Q: What does DFT (r2SCAN) give for Cs2LiTlCl6 (Fm-3m, no. 225) (under biaxial strain of +1.5% in the (001) plane, other dimensions fixed) (remark: without LO-TO splitting)?
A: The top optical phonon is 255 cm⁻¹.

Task: estimate the r²SCAN+U result for cubic strontium nickel molybdate (remark: has imaginary modes; without LO-TO splitting).
Answer: top optical phonon 840 cm⁻¹

Q: What does DFT (r2SCAN) give for Co2NiSn (P4/mmm, no. 123) (remark: without LO-TO splitting)?
A: The top optical phonon is 253 cm⁻¹.

Task: estimate the DFT-PBEsol result for VNb4 (R-3m) (remark: without LO-TO splitting).
Answer: top optical phonon 203 cm⁻¹

Task: estimate the SevenNet-0 (machine-learned potential) result for SrGeF6 (Fm-3m) (remark: without LO-TO splitting).
Answer: top optical phonon 623 cm⁻¹

Q: What does DFT-PBEsol give for Al2SSe2 (Cm) (remark: without LO-TO splitting)?
A: The top optical phonon is 425 cm⁻¹.

Task: estimate the DFT (LDA) result for BaAuIn (P-6m2) (remark: without LO-TO splitting).
Answer: top optical phonon 146 cm⁻¹

Task: estimate the r²SCAN+rVV10 result for Na2H2P2O6·6H2O (C2/c, no. 15) (remark: without LO-TO splitting).
Answer: top optical phonon 3626 cm⁻¹

Task: estimate the r²SCAN+rVV10 result for GeBi4Te7 (P-3m1, no. 164) (under biaxial strain of -3% in the (0001) plane) (remark: without LO-TO splitting).
Answer: top optical phonon 163 cm⁻¹

Task: estimate the PET-OMAD-S (machine-learned potential) result for Li2Be2PSb (P4mm, no. 99) (remark: without LO-TO splitting).
Answer: top optical phonon 534 cm⁻¹

Q: What does DFT (r2SCAN) give for T-phase Mg3Mn2Al18 (remark: without LO-TO splitting)?
A: The top optical phonon is 393 cm⁻¹.

Task: estimate the GFN1-xTB (tight binding) result for Al4NP2As (Cm, no. 8) (remark: without LO-TO splitting).
Answer: top optical phonon 472 cm⁻¹

Q: What does DFT (r2SCAN) give for α-tellurium dioxide (P41212, no. 92) (remark: without LO-TO splitting)?
A: The top optical phonon is 779 cm⁻¹.
As measured, TeO2 (P41212) has a highest zone-centre phonon of 786 cm⁻¹ (single crystal, 85 K, Raman scattering).

Task: estimate the DFT-PBEsol result for TaCrC (P3m1, no. 156) (under biaxial strain of +1.5% in the (11-20) plane) (remark: without LO-TO splitting).
Answer: top optical phonon 682 cm⁻¹

Task: estimate the r²SCAN+D4 result for nickel tungstate (P2/c, no. 13) (remark: without LO-TO splitting).
Answer: top optical phonon 878 cm⁻¹
As measured, it has a highest zone-centre phonon of 892 cm⁻¹ (monoclinic wolframite, single crystal, 300 K, polarized Raman scattering).

Task: estimate the r²SCAN+rVV10 result for NaMnBi (P4/nmm, no. 129) (remark: without LO-TO splitting).
Answer: top optical phonon 198 cm⁻¹

Task: estimate the PET-OMAD-S (machine-learned potential) result for In2BiSbSe4 (P2/m, no. 10) (under biaxial strain of +1.6% in the (001) plane, other dimensions fixed) (remark: without LO-TO splitting).
Answer: top optical phonon 151 cm⁻¹

Q: What does DFT-PBEsol give for CaZnGa2Si (Imm2, no. 44) (remark: without LO-TO splitting)?
A: The top optical phonon is 364 cm⁻¹.

Task: estimate the DFT-PBEsol result for Li7TaO6 (R3) (-2.25% biaxial strain in the (11-20) plane) (remark: without LO-TO splitting).
Answer: top optical phonon 761 cm⁻¹

Task: estimate the MACE-MPA-0+D3(BJ) (machine-learned potential) result for KNaAu2Se2 (Amm2, no. 38) (remark: doubtful: it relaxed to a cell whose proportions differ from the given one's by over 8%; without LO-TO splitting).
Answer: top optical phonon 231 cm⁻¹

Q: What does DFT-PBEsol give for Pt2Cu3Al3 (P-62m, no. 189) (remark: without LO-TO splitting)?
A: The top optical phonon is 395 cm⁻¹.

Task: estimate the hybrid DFT (HSE06) result for BaZrF6 (Cmme) (remark: without LO-TO splitting).
Answer: top optical phonon 558 cm⁻¹

Task: estimate the PET-OMat-S (machine-learned potential) result for Mg4SnSe2Te3 (R3m) (+2% biaxial strain in the (0001) plane, other dimensions held) (remark: without LO-TO splitting).
Answer: top optical phonon 264 cm⁻¹

Task: estimate the r²SCAN+rVV10 result for C6H14Cl4N4 (Pnnm, no. 58) (remark: without LO-TO splitting).
Answer: top optical phonon 3207 cm⁻¹